Simulation summary

At the r2SCAN+rVV10 level, a film of cubic YH₂(110) on cubic RbF(100) (remark: this method failed a lab check: work of separation) shows a work of separation of 0.60 J/m².

According to DFT-r2SCAN, B2 Fe2 Nb1 in I4/mmm, tetragonal has a field gradient Vzz (Nb) of -4.15 ×10²¹ V/m², a field gradient's asymmetry (Nb) of 0.00, a quadrupole coupling size (Nb) of 32.1 MHz, a highest NQR line (Nb) of 5.35 MHz, a field gradient Vzz (Fe) of 0.98 ×10²¹ V/m² and a field gradient's asymmetry (Fe) of 0.26.

At the DFT-r2SCAN level, O5 Pb1 Si1 Zr1 in C2/c, monoclinic shows a mean electron mass of 1.40 m_e.

At the r2SCAN+rVV10 level, CsGdZnTe3 in Cmcm (at 300 K) shows a median speed (heat carriers along the best direction) of 1.2 km/s and a median lifetime (heat carriers along the best direction) of 12 ps.

According to DFT-HSE06, Nb4 Ru5 Zn1 in P4/mmm, tetragonal (remark: doubtful: it includes the strain energy of another functional's geometry) has an energy of formation of -0.4 eV/atom.

At the DFT-r2SCAN level, Zr3PdZn3 in Imm2 shows a nearest neighbours (Zn–Zn) of 2.51 Å, a nearest neighbours (Pd–Zn) of 2.53 Å, a nearest neighbours (Zr–Zn) of 2.85 Å and a nearest neighbours (Zr–Pd) of 2.92 Å.

At the DFT-PBEsol level, Al2 C1 O1 in I4̄2d, tetragonal shows a mean electron mass of 0.37 m_e.

At the TPSS level, TiFeCoIn in F-43m shows a density of states within about 0.2 eV of the Fermi level of 0.296 states/eV per atom and a mean Fermi velocity of 1.948 10⁵ m/s.

At the r2SCAN+rVV10 level, TlSbSe2 in P21/m shows a volume of 28 Å³/atom. As measured, TlSbSe2 (Cmmm) has a volume of 28.21 Å³/atom (diffraction).

According to r2SCAN+U, MgCrP4O12 in C2/c has a gap slope with pressure of -2.7 meV/GPa, a calculated gap slope with log volume of 0.18 eV, a calculated least direct gap slope with log volume of -0.01 eV, a log moment slope with log volume of 0.02 and a hydrostatic bulk modulus of 64.9 GPa.

At the r2SCAN+rVV10 shifted to the HSE06 gap level, C₆H₁₀S in C2/c, monoclinic shows an onset of direct absorption at 1 per μm of 4.80 eV, a calculated onset above band gap of 0.08 eV, an onset of direct absorption at 10 per μm of 4.94 eV, a direct absorption at 589 nm of 0.00 per μm and an efficiency of an ideal solar cell 0.5 μm thick by direct absorption of 0.0 %.

According to DFT (LDA), braunite Mn₇SiO₁₂ has an energy of formation of -1.9 eV/atom. Experiment gives Mn7SiO12 (I41/acd) a formation enthalpy of -4261 kJ/mol, or -2.208 eV/atom (braunite, powder, 298.15 K, phase equilibrium with third-law analysis).